DFT results

Er3O2F5 in Pnma, no. 62
functional: HSE06 hybrid DFT
remark: 4f levels left out
theoretical lowest direct bandgap: 7.49 eV

Ba3Sr2Pd in Immm, (010) surface, 9.3 Å film
functional: r²SCAN+SOC
remark: doubtful: it includes the strain energy of another functional's geometry
specific surface energy: 0.35 J/m^2

ZnMoO4 in I41/a, no. 88, P = 12 GPa
functional: PET-OMat-S (machine-learned potential)
mean atomic volume: 10.4 A^3/atom
measured: ZnMoO4 (P-1) at ambient pressure: volume = 14.27 Å³/atom (diffraction)

MoTe2/HfSe2 bilayer
functional: HSE06 with r²SCAN's spin-orbit shift
theoretical band gap Eg of HfSe2: 1.13 eV
theoretical band gap Eg of MoTe2: 1.37 eV

CrGa in Pm-3m, no. 221
functional: MACE-MPA-0 (machine-learned potential)
mean atomic volume: 14.5 A^3/atom
measured: CrGa (R-3m): volume = 13.78 Å³/atom (diffraction)

Fm-3m ScN(100) on Fm-3m SrSe(100)
functional: r²SCAN+rVV10 with HSE06 band edges
barrier height for holes going from ScN to SrSe: 0.694 eV
barrier height for electrons going from SrSe to ScN: -1.32 eV

2H-SnS2 in P-3m1, no. 164, substitutional Sb on the Sn site (Sb_Sn)
functional: r²SCAN+rVV10 with HSE06 band edges
emission linewidth at 300 K for hole capture by the 0 charge state: 0.36 eV

Na2SrHgBr6 in R3, no. 146
functional: r²SCAN+rVV10
ΔE(VB1–VB2): 0.00 eV

(021)-oriented Nb2PS10 surface in P21212, no. 18, P termination above S, S and 8 S
functional: r²SCAN+rVV10
workfunction: 5.42 eV

CaAuBi2 in I4/mmm
functional: r²SCAN+rVV10
partial DOS of Ca 3d states at EF per eV and Ca atom: 0.29
partial DOS of Au 5d states at EF per eV and Au atom: 0.12
partial DOS of Bi 6s states at EF per eV and Bi atom: 0.030
partial DOS of Bi 6p states at EF per eV and Bi atom: 0.62

Ba6SrCa8 in R-3, no. 148
functional: r2SCAN meta-GGA
magnetization M: 0.00 Bohr magnetons per atom

Li2O(111) [Fm-3m]/MoTe2(0001) [P63/mmc] heterostructure, fit 2
functional: r²SCAN+rVV10 with HSE06 band edges
barrier height for holes going from Li2O to MoTe2: -0.0511 eV
barrier height for electrons going from MoTe2 to Li2O: 5.41 eV